Calculated properties

As measured, CaPtO3 (Cmcm) has a = 3.126, b = 9.92, c = 7.351 Å (on the paper's own axes). When CaPtO3 (space group Cmcm) is calculated with r2SCAN+D3, the length of lattice vector a is 3.132 Å, the lattice parameter b is 9.842 Å and the length of lattice vector c is 7.327 Å. When CrF6Na (space group Fm-3m, #225) is calculated with PET-OMat-S (machine-learned potential), the longitudinal sound velocity v_l (polycrystalline) is 3.973 km/s, the transverse acoustic velocity v_T in polycrystalline form is 2.087 km/s and the Debye temperature from elastic constants is 267.7 K. We ran r2SCAN on NiIr2Zn3 (space group Cmmm) and found that its elastic modulus c44 is 126 GPa, its elastic modulus c55 is 133 GPa and its elastic modulus c66 is 49.7 GPa. When N7Pa3W (space group C2221, #20) is calculated with r2SCAN, the calculated lowest direct bandgap including spin-orbit interaction is 1.37 eV. When tetragonal ZrSiSe(001)/α-W(100) is calculated with r2SCAN+rVV10, the work per unit area to separate the interface into two free surfaces is 2.21 J/m2, the shortest film–substrate distance is 2.45 Å and the contact potential is 0.516 eV. We ran r2SCAN on Hf4C3 (space group R-3m) (no spin) and found that its shear modulus is 94.6 GPa and its Young's modulus (Y) is 243 GPa. When CsF7Xe (space group P213, #198) is calculated with r2SCAN (remark: signs depend on the cell's orientation), the linear electrooptic coefficient r41 (electronic only) is -0.21 pm/V. We ran r2SCAN on the (101) surface of B11 TiAu (space group P4/nmm) (ending in Ti over Au) and found that its γ_surf is 2.0 J/m2. We ran r2SCAN on S7SeSn4 (space group R3m, #160) and found that its length of lattice vector a is 7.451 Å, its length of lattice vector c is 18.06 Å, its theoretical density is 4.465 g/cm^3, its average nearest-neighbour interatomic distance is 2.588 Å, its minimum first-shell distance around Se is 2.691 Å and its longest center-to-vertex distance in the Se coordination polyhedron is 2.691 Å. When the Al2GaPSb2 (100) surface (space group Imm2, #44) (6.3 Å thick film) is calculated with PBEsol, the γ_surf is 0.7 J/m2. We ran LDA on Ni3AuIn2 (space group P6/mmm) and found that its elastic constant C33 is 239.5 GPa, its elastic constant C44 is 42.47 GPa, its ν_VRH is 0.346, its longitudinal sound velocity v_l (polycrystalline) is 4.424 km/s, its transverse acoustic velocity v_T in polycrystalline form is 2.148 km/s and its Debye temperature from elastic constants is 286.1 K. When Hf3Mn2Au (space group P4/mmm) is calculated with r2SCAN, the ħω_p is 3.88 eV, the √⟨v_F²⟩ is 3.20 ×10⁵ m/s, the figure of merit ρ_0λ is 11.4 ×10⁻¹⁶ Ω m², the minimum unscreened plasma frequency is 1.78 eV, the maximum plasma energy ħω_p is 4.59 eV and the electrical resistivity times electron mean free path (ρ·λ) for transport along the best axis is 8.38 ×10⁻¹⁶ Ω m². We ran r2SCAN+rVV10 with HSE06 band edges on PdS2 on HfS2 (remark: this method failed a lab check: barrier for holes) and found that its valence band offset (HfS2 relative to PdS2) is -0.636 eV. We ran HSE06+D3 on BiO4Te (space group Cc, #9) and found that its magnetization M is 0.0 μ_B/atom. When L12 Pd3V (+2.25% strain applied along the [111] axis) is calculated with PET-OMat-S (machine-learned potential) (remark: not the ground state), the E(ε) − E(0) is 6.101 meV per atom and the longitudinal stress in uniaxial tension (+) or compression (−) is 5.749 GPa. When N on Te's site in Zn2TeSe (space group R3m) (in the growth that favours it most) is calculated with r2SCAN+rVV10 with HSE06 band edges, the defect formation energy E^f for a mid-gap Fermi level is 1.42 eV. When a self-trapped hole in BaIn2O4 (space group P21/c, #14) is calculated with r2SCAN, the self-trapping energy is 0.39 eV, the energy level above the valence band maximum is 1.35 eV, the lattice distortion energy is 0.96 eV and the activation energy for hopping is 0.28 eV. When Ge2SSn2Te3 (space group R3m, #160) is calculated with PBEsol (remark: doubtful: the gap is so narrow that the bands may be inverted), the direction-averaged hole mass m_h (harmonic mean) is 0.125 m_e. When AsCMo3 (space group Cmcm, #63) is calculated with r2SCAN, the longest center-to-vertex distance in the Mo coordination polyhedron is 2.125 Å. We ran r2SCAN on AlLaMg2Pt4 (space group R-3m, #166) and found that its spectral reflectance R(λ) at 450 nm is 53 %, its spectral reflectance R(λ) at 550 nm is 66 %, its spectral reflectance R(λ) at 633 nm is 69 % and its spectral reflectance R(λ) at 650 nm is 70 %. Experimentally, NaSm3SiS7 (P63) has a density of 4.935 g/cm³ (hexagonal, single crystal, X-ray density). When NaSm3SiS7 (space group P63) is calculated with r2SCAN, the shear modulus is 38.0 GPa, the Young's modulus (Y) is 96.7 GPa, the ν is 0.27, the theoretical density is 4.71 g/cm^3, the bulk modulus (K) is 71.2 GPa and the A_U is 0.21. We ran r2SCAN+rVV10 on C3H5N2NaO4S (space group P21/c, #14) and found that its elastic modulus c44 is 20.4 GPa, its elastic modulus c55 is 9.3 GPa, its elastic modulus c66 is 15.1 GPa, its elastic modulus c15 is -1.8 GPa, its elastic modulus c25 is -3.4 GPa and its elastic modulus c35 is -1.0 GPa. We ran HSE06 on Al on Mg's site in MgCdSn2As4 (space group I-4) (remark: further charges may be stable) and found that its trap level E_t − E_v (+1/0) is 0.84 eV and its trap depth E_c − E_t (+1/0) is 0.00 eV. When PdSiZr (space group Pnma, #62) is calculated with HSE06+SOC, the undoped c-axis Seebeck coefficient at 300 K is -24 μV/K, the undoped c-axis Seebeck coefficient at 600 K is -23 μV/K and the undoped c-axis Seebeck coefficient at 900 K is -30 μV/K.